First-principles data

We ran harmonic phonons (r2SCAN+U, with PBEsol+U's Born charges) on Li6NiCo2O6F3 (P21/c) and found that its CV at 298 K (harmonic, r²SCAN+U) is 333 J/(mol K).

When layered CoLiO2 is calculated with r2SCAN+U, harmonic, at constant volume, the CV at 298 K (harmonic, r²SCAN+U) is 69.2 J/(mol K). As measured, CoLiO2 (R-3m) has a heat capacity of 71.56 J/(mol K) (298.15 K, adiabatic calorimetry).

When CoO3H3 (R3c) is calculated with r2SCAN+U+rVV10, harmonic, at constant volume, the CV at 298 K (harmonic, r²SCAN+U) is 83.3 J/(mol K).

We ran r2SCAN+U+rVV10, harmonic, at constant volume on VO2F (Pm) and found that its CV at 298 K (harmonic, r²SCAN+U) is 73.2 J/(mol K).

When Al2VO4(PO4) (C2) is calculated with r2SCAN+U, harmonic, at constant volume, the CV at 298 K (harmonic, r²SCAN+U) is 192 J/(mol K).

When TiNb3O6 (R-3) is calculated with r2SCAN+U, harmonic, at constant volume, the CV at 298 K (harmonic, r²SCAN+U) is 190 J/(mol K).